Benchmark for α-NaVO3 (C2/c)

Formation energy
- calculated, revTPSS: -2.264 eV/atom
- calculated, RPBE: -2.254 eV/atom
- calculated, r2SCAN+D3(BJ): -2.502 eV/atom
- calculated, DFT-HSE06: -2.385 eV/atom
- calculated, DFT-r2SCAN: -2.502 eV/atom
- calculated, r2SCAN+D3: -2.502 eV/atom
- calculated, r2SCAN+D4: -2.527 eV/atom
- calculated, DFT-PBEsol: -2.339 eV/atom
- calculated, DFT-PBE: -2.332 eV/atom
- calculated, optB88-vdW: -2.534 eV/atom
- calculated, DFT (LDA): -2.524 eV/atom
- calculated, PET-OMATPES (a learned potential that was trained on r2SCAN), at its own relaxed structure and not DFT's: -2.447 eV/atom
- calculated, PBE+U: -2.406 eV/atom
- calculated, vdW-DF3-opt2: -2.458 eV/atom
- lab: -1145.8 kJ/mol, or -2.3751 eV/atom (formation enthalpy, 298 K)

Band gap
- calculated, r2SCAN+U: 3.65 eV
- calculated, MS2: 3.55 eV
- calculated, r2SCAN+D4: 3.61 eV
- calculated, DFT-r2SCAN: 3.62 eV
- calculated, SOGGA: 3.38 eV
- calculated, DFT-PBE: 3.21 eV
- calculated, GW (G₀W₀@r2SCAN): 5.83 eV
- calculated, B3LYP: 5.18 eV
- calculated, revPBE: 3.20 eV
- calculated, r2SCANh: 4.38 eV
- calculated, DFT-PBEsol: 3.25 eV
- calculated, PBE0: 5.80 eV
- calculated, DFT (LDA): 3.10 eV
- calculated, DFT-HSE06: 4.87 eV
- lab: 3.1 eV (powder, 295 K, diffuse reflectance)

Density
- calculated, DFT-HSE06: 2.83 g/cm³
- calculated, r2SCAN+rVV10: 3.01 g/cm³
- calculated, DFT-PBE: 2.73 g/cm³
- calculated, DFT-r2SCAN: 2.92 g/cm³
- calculated, DFT-PBEsol: 2.873 g/cm³
- calculated, r2SCAN+U: 2.92 g/cm³
- lab: 2.91 g/cm³ (α, monoclinic, single crystal, calculated from measured cell, X-ray density)